Simulation summary

[r²SCAN] chalcopyrite ZnGeAs2 (100) surface: surface energy γ = 0.80 J/m^2
[r2SCAN with HSE06 band edges] Si2ON2 [Cmc21], Fe on Si's site: unpaired-spin count for q = +1 = 1, unpaired-spin count for q = 0 = 4, unpaired-spin count for q = -1 = 5, unpaired-spin count for q = -2 = 4
[PBEsol+SOC] wolframite-type NiMoO4: max. atomic spin moment ms = 1.487 μB, largest orbital moment magnitude on any atom = 0.147 μB [measured: NiMoO4 (C2/m): ordered moment 1.62 μB (for Ni, 1.5 K, neutron powder diffraction)]
[r²SCAN] wurtzite AlN [P63mc], O on N's site next to a vacancy of N: metastable (2+/3+) charge transition level above the VBM = -0.09 eV
[r²SCAN] Cs3Y2(NH2)9 [R-3c]: average atomic basin volume of cesium from Bader analysis = 36.6 Å^3, average atomic basin volume of yttrium from Bader analysis = 13.3 Å^3, average atomic basin volume of nitrogen from Bader analysis = 19.4 Å^3, average atomic basin volume of hydrogen from Bader analysis = 4.4 Å^3
[G₀W₀@r2SCAN] NbGe2 [P6222]: inelastic lifetime τ of 2 eV electrons in the G0W0 approximation = 11.3 fs, mean free path for inelastic scattering of 2 eV electrons at the G0W0 level = 3.7 nm, mean free path for inelastic scattering of 5 eV electrons at the G0W0 level = 1.1 nm, G0W0 hole lifetime at 2 eV = 11.8 fs, hole IMFP at 2 eV (G0W0) = 2.8 nm
[r2SCAN+U] monoclinic Sr2CoRhO6 [C2/m]: density ρ = 6.03 g/cm^3
[r²SCAN] monoclinic PbCr5S8 [C2/m]: distance between the nearest chromium and sulfur atoms = 2.35 Å, distance between the nearest lead and sulfur atoms = 2.96 Å
[HSE06+D3] triclinic SrH4P2O6 [P-1]: computed electronic band gap = 8.49 eV
[r²SCAN] orthorhombic YbYS3 [Cmcm]: effective electron mass in the b direction = 4.3 mₑ, electron effective mass along the c axis = 6.5 mₑ, me* along a = 9.1 mₑ
[r²SCAN] NdRh2B2C [I4/mmm], (101) surface, ending in half a plane of Nd over Rh: direction-averaged surface stress (tensile positive) = 1.7 N/m
[r2SCAN+rVV10] cubic YSe(100)/wurtz-stannite Cu2ZnSiS4(010) junction (remark: this method failed a lab check: work of separation): work of interfacial separation = 0.490 J/m^2
[HSE06 + SOC] tetragonal Sr4As2O [I4/mmm]: S_undoped(900 K) = -503 uV/K
[r2SCAN+rVV10] triclinic PtC10N2H10Cl2 [P-1]: electron effective mass mn* (density of states) = 1.5 mₑ, 300 K effective density of conduction-band states NC = 4.5e+19 per cm³, energy difference between the first and second conduction bands = 0.50 eV, mdh* = 27 mₑ, effective density of states in the valence band at 300 K = 3.6e+21 per cm³, energy separation ΔE to the next valence band = 0.29 eV
[PBEsol] tetragonal Ni3Sn [I4/mmm], Bi incorporated on the Sn sublattice, 1 in 8: substitution energy E_sub = 1.38 eV
[r2SCAN+rVV10] orthorhombic K(NH3)2NH2 [C222_1]: number of 3p electrons per potassium atom in filled states = 6.0, potassium 3p band centre (filled states only, valence band top at zero) = -12.81 eV, number of 2p electrons per nitrogen atom in filled states = 4.4, nitrogen 2p band centre (filled states only, valence band top at zero) = -4.34 eV, number of 1s electrons per hydrogen atom in filled states = 0.5, hydrogen 1s band centre (filled states only, valence band top at zero) = -6.81 eV
[r²SCAN] Y6C2PSe3 [C2/m] (remark: metallic, and in good metals electrons carry most of the heat): K/μ = 1.42, longitudinal speed of sound = 5.87 km s⁻¹, shear wave velocity = 3.54 km s⁻¹, mean sound speed = 3.91 km s⁻¹, Debye temperature (ΘD) = 420 K, κL,min = 0.94 W/(m K)
[HSE06 + SOC] NbO(PO4) [P4/n], electrons: maximum power factor divided by relaxation time at 300 K = 16 ×10¹⁰ W/(m K² s), maximum power factor divided by relaxation time at 600 K = 32 ×10¹⁰ W/(m K² s), maximum power factor divided by relaxation time at 900 K = 38 ×10¹⁰ W/(m K² s)
[r2SCAN+rVV10 with HSE06 band edges] monoclinic MgBe2Te3 [Cc], Te interstitial, in the growth that favours it most: defect formation enthalpy with the Fermi energy at midgap = 2.90 eV
[PBEsol+D3(BJ)] orthorhombic CdZn4Se4Te [Imm2]: mh* (harmonic average over directions) = 0.541 mₑ
[r²SCAN] La2Pt6GaSi [Pmmn]: hyperbolic window width = 0.00 eV, average interband ε₂ between 800 and 2500 nm = 35
[r²SCAN] orthorhombic Mg3CdO4 [Cmmm]: distance between the nearest magnesium and oxygen atoms = 2.09 Å, distance between the nearest cadmium and oxygen atoms = 2.27 Å
[r2SCAN+rVV10] monoclinic CsVS2 [C2/c], at 600 K: a-axis lattice thermal conductivity = 0.76 W/(m K), κL along b = 0.39 W/(m K), κL,c = 2.4 W/(m K)
[r²SCAN] tetragonal Ca6Cu3N5 [P4_2mc]: formation energy from the elements = -0.76 eV atom⁻¹